PET-MAD-S 1.6 (machine-learned potential) gives Mg3Zr2 (R-3m) (+2% biaxial strain in the (0001) plane) an atomic volume of 24.1 Å3/atom.

r2SCAN+rVV10 predicts that chalcopyrite BeGeP₂ has an atomic volume of 17.4 Å3/atom.

r2SCAN predicts that MgZnSe₂ (P4̄m2) ((4+4) SL) has an atomic volume of 24.4 Å3/atom.

r2SCAN gives ZrTaIr₆ (P4/mmm) an atomic volume of 15.1 Å3/atom.

WC gives RbLi2Bi (R-3m) an atomic volume of 31.2 Å3/atom.

PBEsol predicts that Y₂TiRh₃ (P4/mmm) has an atomic volume of 17.7 Å3/atom.

r2SCAN predicts that a random solid solution of Hf₀.₂₃₃Mg₀.₇₆₇Rh (Pm3̄m) has an atomic volume of 15.3 Å3/atom.

r2SCAN+rVV10 gives C₆H₁₈N₂O₆S₂Zn (C2/c) an atomic volume of 9.3 Å3/atom. When C6H18N2O6S2Zn (C2/c) is measured, the volume is 9.85 Å³/atom (296 K, diffraction).